Computed values

Formula & Space group & Theory & Remark & Formation energy [eV/atom] & lab value \\
\hline
TiP-type HfAs & - & r²SCAN & - & -1.2 & - \\
CdZnCl4 & Fd-3m & r2SCAN+rVV10 & - & -1.2 & - \\
NbSiC$_{2}$ & No. 156 & GGA-PBE & doubtful: it includes the strain energy of another functional's geometry & 0.0 & - \\
AgRh$_{3}$ & No. 221 & GGA-PBEsol & - & 0.3 & - \\
Sc$_{3}$CS$_{2}$ & No. 164 & r²SCAN & - & -1.7 & - \\
RbTlCl$_{2}$ & No. 166 & r2SCAN+rVV10 & - & -1.7 & - \\
Li2NbS3 & P-1 & r²SCAN & - & -1.4 & - \\
CoCuGa$_{2}$ & No. 225 & PET-OMat-S (machine-learned potential) & - & -0.1 & - \\
PdBi & No. 63 & r²SCAN & - & -0.3 & - \\
TaNbSi$_{2}$ & No. 225 & GGA-PBE & - & -0.1 & - \\
BaH2 & Pnma & PET-OMat-S (machine-learned potential) & - & -0.5 & formation enthalpy = -178.7 kJ/mol (298 K, standard enthalpy quoted from the National Bureau of Standards tables) \\
Si(TeO$_{3}$)$_{2}$ & No. 14 & GGA-PBE & - & -1.5 & - \\
UTiTe$_{3}$ & No. 63 & GGA-PBE & - & -0.6 & - \\
MnWI$_{6}$ & No. 148 & r2SCAN+U+rVV10 & - & -0.3 & - \\
CsAgHfS$_{3}$ & No. 63 & r2SCAN+rVV10 & - & -1.4 & - \\
Zr$_{7}$Zn$_{2}$Te$_{2}$ & No. 44 & r²SCAN & - & -0.5 & - \\
Cu$_{2}$HgSiTe$_{4}$ & No. 25 & r2SCAN+rVV10 & - & -0.1 & - \\
Nb$_{3}$Pd & No. 223 & r²SCAN & - & -0.2 & - \\
AgBiTe$_{2}$ & No. 164 & r2SCAN+rVV10 & - & -0.2 & - \\
CsKSnClF$_{3}$ & No. 11 & r2SCAN+rVV10 & - & -2.6 & - \\
Hg$_{2}$Nb$_{2}$O$_{7}$ & No. 46 & r²SCAN & - & -2.0 & - \\
Na$_{5}$Ir$_{2}$HF$_{12}$ & No. 1 & r²SCAN & - & -2.3 & - \\
ReRhPt & No. 62 & r²SCAN & - & -0.2 & - \\
NaMoSbO$_{6}$ & No. 173 & r2SCAN+U & - & -1.8 & - \\
La$_{2}$I & No. 164 & r²SCAN & - & -0.8 & - \\
BaCu$_{2}$CdF$_{8}$ & No. 97 & r²SCAN & - & -2.6 & - \\
LaRhO$_{3}$ & No. 62 & GGA-PBE & - & -2.1 & - \\
Cs$_{2}$Se$_{2}$O$_{5}$ & No. 15 & r²SCAN & - & -1.4 & - \\
Co$_{3}$NiAl$_{4}$ & No. 229 & GGA-PBE & doubtful: it includes the strain energy of another functional's geometry & -0.6 & - \\
Au2SnBr8 & C2/m & rev-vdW-DF2 & - & -0.3 & - \\
LiScS$_{2}$ & No. 59 & r2SCANh & - & -2.0 & - \\
WNbAlC & No. 187 & GGA-PBEsol & - & -0.3 & - \\